compound  space group  case  measured  theory  remark  result
RhEuSr3O6  R-3c  -  -  r²SCAN  -  splitting between the top valence band and the next same-spin band 0.00 eV
SnPtTe  Pca21  -  -  r2SCAN+rVV10  -  crystal density 10.59 g/cm^3; formation energy with respect to competing phases -100 meV per atom; cohesive energy E_c 4.61 eV per atom
Sn4SrSe5  Immm  -  -  r2SCAN+rVV10  -  m*_DOS (electrons) 0.41 mₑ; effective density of states in the conduction band at 300 K 6.6e+18 cm⁻³; energy difference between the first and second conduction bands 0.12 eV; m_h 0.12 mₑ; m_h* (DOS) 0.21 mₑ; effective density of states in the valence band at 300 K 2.4e+18 cm⁻³
GaCo6Sc12  Im-3  -  -  r²SCAN  -  net spin moment 0.0 μB per atom
Zn4BeSeTe4  Imm2  under biaxial strain of +1% in the (100) plane  -  r²SCAN  -  lowest zone-center optical phonon frequency (negative if imaginary) 46.14 cm^-1; ε_∞ (isotropic average) 7.406; direction-averaged n(0) 2.721
Hf2CoCu  Fm-3m  -  -  r²SCAN  -  mean atomic volume 16 Å3/atom
eskolaite (Cr2O3)  -  -  shear modulus 129 GPa, Young's modulus 276 GPa (probably elevated), Poisson's ratio 0.276 (α-Al2O3 type (trigonal), single crystal, 293 K, Hill average, ultrasonic pulse), C11 374 GPa (eskolaite, 298 K), C12 148 GPa (single crystal), C13 175 GPa (eskolaite, 298 K)  rVV10  -  shear modulus of a randomly oriented polycrystal 98.7 GPa; polycrystalline elastic modulus E 256 GPa; orientation-averaged Poisson's ratio 0.297; elastic stiffness constant C11 314 GPa; elastic stiffness constant C12 135 GPa; elastic stiffness constant C13 171 GPa
Li2TlAsS4  I-42m  -  -  r²SCAN  -  As–S nearest-neighbor distance 2.18 Å; Li–S nearest-neighbor distance 2.55 Å; Tl–S nearest-neighbor distance 3.15 Å
VLi2P2O7  P-1  -  -  r2SCAN+U shifted to the HSE06 gap  -  direct optical absorption onset E_onset at 1 μm⁻¹ 5.70 eV; calculated onset–gap separation (E_onset − E_gap) 1.41 eV; direct optical absorption onset E_onset at 10 μm⁻¹ 8.13 eV; direct contribution to the absorption coefficient at 589 nm 0.00 per μm; photovoltaic efficiency limit of a 0.5 μm film from direct optical transitions 0.0 %
B-Ta2O5  -  -  Ta2O5 (phase not stated): longitudinal speed of sound 4.8 km/s (textured sputtered film, surface acoustic waves), transverse speed of sound 2.6 km/s (textured polycrystalline sputtered film)  r²SCAN  -  B/G ratio 1.79; longitudinal speed of sound 5.26 km s⁻¹; transverse wave speed c_T 2.98 km s⁻¹; mean sound velocity v_m 3.31 km s⁻¹; T_Debye 431 K; κ_min 1.2 W/mK
Co2Si  Fm-3m  under biaxial strain of +2% in the (001) plane  -  r²SCAN  -  lowest zone-center optical phonon frequency (negative if imaginary) 222.3 cm^-1
Mg3Gd2Si3O12(100) surface  I41/acd  -  -  r²SCAN  may be polar  E_surf 1.8 J/m2
MoGd2O6  I41/acd  -  -  r2SCAN+U  -  shear modulus G 48 GPa; tensile modulus 128 GPa
InZn3Cu4La2  P-4m2  -  -  r²SCAN  -  volume-specific absorption cross-section σ_abs/V of a small sphere in H₂O (400–700 nm) 27 μm²/μm³; volume-specific absorption cross-section σ_abs/V of a small sphere in H₂O (700–1350 nm) 4.0 μm²/μm³
a-TeO2  -  interstitial Cu atom, site-averaged  -  HSE06  this method failed its lab check; a learned potential made the glass  charge-state transition level (+/2+) referenced to the VBM 1.64 eV; charge-state transition level (+/2+) under the CBM 2.29 eV; charge-state transition level (0/+) referenced to the VBM 2.89 eV; charge-state transition level (0/+) under the CBM 1.04 eV; charge-state transition level (-/0) referenced to the VBM 1.97 eV; charge-state transition level (-/0) under the CBM 1.95 eV
C2H4N4O3S  P21/c  -  -  r2SCAN+rVV10  -  m*_DOS (electrons) 1.6 mₑ; effective density of states in the conduction band at 300 K 5e+19 cm⁻³; energy difference between the first and second conduction bands 0.27 eV; m_h 3.3 mₑ; m_h* (DOS) 3.4 mₑ; effective density of states in the valence band at 300 K 1.6e+20 cm⁻³
olivine-type Al2MgS4  -  Al-on-S antisite, crystallographic site 4c, frac. coords. [0.07, 0.25, 0.77]  -  r2SCAN with HSE06 band edges  further charges may be stable  number of unpaired electrons in the -3 charge state 0.00
Ga2MgTe4  R-3m  -  -  r2SCAN+rVV10  -  m_h* (ab plane) 1.0 mₑ; hole effective mass along c 39 mₑ
olivine-type Ca2SiSe4  -  -  -  r²SCAN  -  net spin moment 0.0 μB per atom
SnMg30CaO32  P4/mmm  -  -  r²SCAN  -  average atomic basin volume of calcium from Bader analysis 9.8 Å³; average atomic basin volume of magnesium from Bader analysis 4.6 Å³; average atomic basin volume of tin from Bader analysis 14.9 Å³; average atomic basin volume of oxygen from Bader analysis 14.4 Å³
SnAl4O7  Pmn21  In substitutional on Sn  -  r2SCAN with HSE06 band edges  -  zero-phonon line for hole capture in charge state -1 2.37 eV; d_FC (hole capture, initial charge state -1) 1.18 eV; mean phonon energy ħω for hole capture at q = -1 50 meV; Huang–Rhys factor S (lower bound, hole capture, q = -1) 23.4; crossing-point barrier for nonradiative multiphonon hole capture by the center in charge state -1 0.30 eV; photoluminescence peak energy for radiative recombination of a valence-band hole with the defect in charge state -1 1.19 eV
BeZnTe2  Cm  -  -  r2SCAN+rVV10 and r2SCAN  -  elastic stiffness constant C11 104 GPa; elastic stiffness constant C12 28.3 GPa; elastic stiffness constant C13 37.7 GPa; elastic stiffness constant C22 101 GPa; elastic stiffness constant C23 35.7 GPa; elastic stiffness constant C33 96.9 GPa
Rh2Lu2Sb  Immm  -  -  PBEsol  -  lowest zone-center optical phonon frequency (negative if imaginary) 76.60 cm^-1; electron-phonon coupling strength λ 0.430; mean free path of electrons at 300 K 5.836 nm
Bi2RuZr3Y3  P-62m  -  -  r2SCAN+rVV10  -  partial DOS of Y 4d states at E_F per eV and Y atom 0.77; partial DOS of Zr 4d states at E_F per eV and Zr atom 1.16; partial DOS of Ru 4d states at E_F per eV and Ru atom 0.58; partial DOS of Bi 6s states at E_F per eV and Bi atom 0.006; partial DOS of Bi 6p states at E_F per eV and Bi atom 0.090